- BeCN2 in No. 185: r²SCAN modulus of rigidity 122 GPa, Young's modulus 305 GPa
- TlSbBr6 in C2/m: r²SCAN (remark: doubtful) electron band mass 0.96 m_0
- amorphous HfLaOx (Hf:La = 60:40): r2SCAN+rVV10 (remark: a learned potential made the glass) material density 7.99 g/cm³
- AlCuTi4C2 in No. 187: r²SCAN unscreened free-electron (Drude) plasma energy 3.39 eV, lowest unscreened intraband plasma energy over electric-field directions 2.16 eV, lowest plasmon energy ħω_pl 15.98 eV, total solar absorptance of an opaque surface 48 %, visible transmittance T_vis at a film thickness of 10 nm 30 %, hyperbolic spectral bandwidth Δ(ħω) 0.00 eV
- FeYAsO6 in No. 1: r2SCAN+U+rVV10 maximum local moment m_max 3.85 μ_B, μ_0M_s 0.00 T, energy of the lowest non-ferromagnetic order relative to the ferromagnetic state -251 meV per magnetic atom
- Si2N2O in Cmc21, +4.5% biaxial strain in the (001) plane: GGA-PBEsol atomic volume 12.9 Å³ per atom; vs lab value: unstrained Si2N2O (Cmc21): volume 11.81 Å³/atom (diffraction)
- CdKPS4 in No. 11: r2SCAN+rVV10 shifted to the HSE06 gap principal index of refraction at λ = 589 nm with vibration direction 29° from c 2.23, refractive index at 589 nm for light polarized along b 2.26, refractive index at 589 nm for light polarized at 12° to a 2.36
- InAcLi2O4 in No. 121: r²SCAN occupation n_5s per In atom 0.6, occupied In 5s band center relative to the valence band maximum -4.08 eV, occupation n_5p per In atom 0.8, occupied In 5p band center relative to the valence band maximum -2.17 eV, occupation n_6d per Ac atom 1.2, occupied Ac 6d band center relative to the valence band maximum -1.98 eV
- ZnCuBi2Ba2F14 in No. 15: r²SCAN energy separation to the next valence band of the same spin 0.00 eV, energy distance to the opposite-spin VBM 0.65 eV
- WSrLiF8 in No. 82: r2SCAN+U shifted to the HSE06 gap photon energy at which the direct absorption coefficient reaches 1 μm⁻¹ 6.23 eV, computed absorption threshold measured from the band-gap energy 2.75 eV, photon energy at which the direct absorption coefficient reaches 10 μm⁻¹ 7.45 eV, linear absorption coefficient (direct transitions, 589 nm) 0.00 per μm, maximum theoretical PV efficiency for a 0.5-micrometer-thick absorber (direct absorption only) 0.1 %
- NbTiB in No. 63: anisotropic Eliashberg theory in PBEsol superconducting transition temperature from anisotropic Eliashberg theory 4.8 K
- Ti7Al in P-6m2, partner: Ru(0001), face: (0 0 1): r²SCAN r2SCAN work of adhesion to Ru(0001) 5.34 J/m2
- CsRbTlInTe2 in Pm: HSE atomic volume 44.8 Å³ per atom
- Zn2Y2Te in No. 166: r²SCAN Im ε_inter at ħω = 3 eV 9.5, Im ε_inter at ħω = 5 eV 6.3
- chalcopyrite cadmium tin diarsenide, conduction electrons: HSE06 + SOC thermoelectric power at 900 K and a carrier density of 1e+18 cm⁻³ -145 μV/K, thermoelectric power at 900 K and a carrier density of 1e+19 cm⁻³ -99 μV/K
- ordered RaTe0.5Se0.5 in No. 166: r2SCAN+rVV10 electric field gradient (EFG) V_zz at radium nuclei 0.65 ×10²¹ V/m², electric field gradient asymmetry η at the radium nucleus 0.00, electric field gradient (EFG) V_zz at tellurium nuclei 2.55 ×10²¹ V/m², electric field gradient asymmetry η at the tellurium nucleus 0.00, electric field gradient (EFG) V_zz at selenium nuclei -1.28 ×10²¹ V/m², electric field gradient asymmetry η at the selenium nucleus 0.00
- PuPO4F in No. 62: r²SCAN d_NN(P–O) 1.51 Å, d_NN(Pu–O) 2.20 Å, d_NN(Pu–F) 2.27 Å
- CuCaN in No. 131: r²SCAN electric field gradient (EFG) V_zz at calcium nuclei -2.66 ×10²¹ V/m², electric field gradient asymmetry η at the calcium nucleus 0.00, magnitude of C_Q(Ca) 2.63 MHz, highest pure quadrupole resonance frequency of calcium 0.563 MHz, electric field gradient (EFG) V_zz at copper nuclei -10.6 ×10²¹ V/m², electric field gradient asymmetry η at the copper nucleus 0.19
- diamond cubic elemental silicon, B–Ga complex (B_Si–Ga_Si): HSE (remark: shallow levels aren't counted) highest stable q 0 e, most negative stable charge state -2 e
- dititanium carbide (Ti2C) in No. 136: r2SCAN, for its lowest face E_surf 2.29 J/m2, WF 3.62 eV
- CaCo2Ga2B in P4/mmm: r²SCAN log-log slope of magnetic moment versus volume 2.62, bulk modulus B 115 GPa
- Sn2RuSc2 in No. 12: r²SCAN atomic volume 21.4 Å³ per atom
- beta-PbO2 in P42/mnm: r²SCAN DOS at the Fermi level (SOC included) 0.05 per eV per atom
- Hf2MoO6 in P-1: r2SCAN+U hafnium phonon band centre 165 1/cm, molybdenum phonon band centre 242 1/cm, oxygen phonon band centre 467 1/cm